DFT results

PBEsol gives AlB3P4 in P-43m a mean linear thermal expansion coefficient at 300 K of 3.285 10⁻⁶/K, a mean Grüneisen parameter at 300 K of 0.649, a heat capacity at constant pressure at 300 K of 136.72 J/(mol K) and an entropy at 298.15 K of 108.00 J/(mol K).

PBEsol predicts that Mo (molybdenum) in Im-3m (at p = 2.5 GPa) has a mean linear thermal expansion coefficient at 300 K of 4.636 10⁻⁶/K, a mean Grüneisen parameter at 300 K of 1.575, a heat capacity at constant pressure at 300 K of 23.71 J/(mol K) and an entropy at 298.15 K of 28.32 J/(mol K). As measured, Mo (Im-3m) at ambient pressure has a heat capacity of 24.9 J/(mol K) (294 K, drawn) and a standard entropy of 28.7 J/(mol K) (298.15 K, evaluated compilation). As measured, Mo (bcc, Im-3m) at ambient pressure has a linear thermal expansion coefficient of 5 10⁻⁶/K (273 to 373 K) and a Grüneisen parameter of 1.57 (298 K, from expansion, compressibility and heat capacity).